DFT results

compound, space group, experiment, theory, result
Ti3Cu2Au2, I4/mmm, -, DFT (r2SCAN), formation energy -0.34 eV per atom
triclinic CaCdSi₂O₆, P1̄, -, hybrid DFT (HSE06), computed least direct gap 5.43 eV; computed band gap with spin-orbit coupling 5.31 eV
monoclinic Rb₃Pb₂CeS₆, C2/m, -, r²SCAN+rVV10, permittivity at 633 nm (ε1) 6.9; permittivity at 633 nm (ε2) 2.5
monoclinic Sr₃Pa₂PuAs₆, C2/m, -, r²SCAN+rVV10, states at the Fermi level per eV per atom of its element (Sr 4d) 0.23; states at the Fermi level per eV per atom of its element (Pa 6d) 0.25; states at the Fermi level per eV per atom of its element (Pa 5f) 2.29; states at the Fermi level per eV per atom of its element (Pu 6d) 0.35; states at the Fermi level per eV per atom of its element (Pu 5f) 0.74; states at the Fermi level per eV per atom of its element (As 4s) 0.001
cubic Ba₄SnP₄, P4̄3n, -, hybrid DFT (HSE06), computed band gap 1.70 eV
orthorhombic Ni₃Se₂, Cmcm, Ni3Se2 (R32): volume = 15.21 Å³/atom (diffraction), DFT (PBEsol), volume 13.4 Å³ per atom
orthorhombic Hf₂ZrCoIr₂Al₃, Amm2, -, DFT (r2SCAN), density 10.9 g/cm³
Cmcm AgCuS(010) on P4mm BaTiO3(100), -, -, r²SCAN+rVV10 with HSE06 band edges, valence offset (film less substrate) 1.01 eV; conduction offset (film less substrate) -1.15 eV